Computed values

Ge2SbSe3 (P2_1/m, #11) / r2SCAN+rVV10 / formation energy: -0.15 eV/atom
RbCdSbCl6 (P312, #149) / LDA (remark: doubtful: it includes the strain energy of another functional's geometry) / formation energy: -1.36 eV/atom
IrV3O9 (C2/c, #15) / r2SCAN+U / formation energy: -2.03 eV/atom
Zn2Te3O8 (C2/c, #15) / LDA / formation energy: -1.42 eV/atom; vs measured: formation enthalpy -1722 kJ/mol (powder, 298.15 K, acid-solution calorimetry in 5 N HCl)
HfNiAgAl (F-43m, #216) / HSE06 / formation energy: -0.15 eV/atom
ZrOS (P2_13, #198) / HSE06 / formation energy: -2.70 eV/atom
Sc4RhInGa2 (R-3m, #166) / r2SCAN / formation energy: -0.68 eV/atom
ScGe2SbSe5 (Cm) / HSE06 / formation energy: -0.65 eV/atom